Calculated properties

IrYTe (F-43m) by DFT-r2SCAN → formation energy per atom -1.01 eV atom⁻¹
TaSiI₄Cl₄ (Pm) by r2SCAN+rVV10 → formation energy per atom -1.00 eV atom⁻¹
IrGe (P6₃mc) by DFT-r2SCAN → formation energy per atom -0.32 eV atom⁻¹ [experiment: IrGe (Pnma): formation enthalpy -66.2 kJ/mol (by direct synthesis calorimetry)]
Ca3CoIrO6 (C2/c) by PBE+U → formation energy per atom -2.38 eV atom⁻¹
cubic cesium silver bismuth bromide by r2SCAN+rVV10 → formation energy per atom -1.30 eV atom⁻¹
InTi₂C MAX phase by DFT-r2SCAN → formation energy per atom -0.78 eV atom⁻¹
Ni₄NdCa₃ (Pm) by DFT-r2SCAN → formation energy per atom -0.12 eV atom⁻¹
MgSnP2 (I-42d) by r2SCAN+rVV10 → formation energy per atom -0.41 eV atom⁻¹
Nb₃GeC (Cmcm) by DFT-PBEsol → formation energy per atom -0.64 eV atom⁻¹
Mo3Ir (Pm-3n) by DFT-r2SCAN → formation energy per atom -0.10 eV atom⁻¹
Fe (Im-3m), no spin by DFT-r2SCAN → formation energy per atom 1.06 eV atom⁻¹
AuGa2 (Fm-3m) by DFT-PBE → formation energy per atom -0.24 eV atom⁻¹